Calculated properties

indium(I) tetrafluoroborate (space group Pnma, #62) by GW (G0W0@r2SCAN) => theoretical bandgap energy 7.61 eV
Cs2H6TeO6Cl2 (space group P21/c, #14) by HSE06 => theoretical bandgap energy 5.21 eV
Na2Mo3Te3O16 (space group C2) by GW (G0W0@r2SCAN) => theoretical bandgap energy 4.44 eV [experiment: band gap 2.95 eV]
Cs2HgSiSe4 (space group Fddd) by HSE06 => theoretical bandgap energy 2.65 eV
Sb6GaP4As3 (space group R3m, #160), same cell size and shape as In6GaP4As3 by HSE06 => theoretical bandgap energy 0.00 eV
zinc tungsten nitride ZnWN2 (space group P63/mmc, #194) by HSE06 => theoretical bandgap energy 1.20 eV
C8H18Cl3FeN2O6 (space group C2, #5) by HSE06 => theoretical bandgap energy 3.41 eV
sodium lithium oxide NaLiO (space group P4/nmm, #129) by HSE06 => theoretical bandgap energy 5.10 eV